{"formula": "AlSb", "case": "uniaxial [001] strain of -1.5%", "expt.": "unstrained AlSb (F-43m): smallest direct gap 2.15 eV", "xc": "HSE06", "calculated minimum direct energy gap [eV]": 2.332}
{"formula": "antifluorite Na2O", "case": "at 15 GPa", "xc": "PBE+D3", "calculated minimum direct energy gap [eV]": 3.040}
{"formula": "CdTe", "case": "(001) plane strained biaxially by +0.5%", "expt.": "unstrained CdTe (F-43m): band gap 1.44 eV", "xc": "HSE06@PBE", "calculated minimum direct energy gap [eV]": 1.407}
{"formula": "chalcopyrite GaLiTe2", "expt.": "band gap 2.41 eV", "xc": "LDA", "calculated minimum direct energy gap [eV]": 1.779}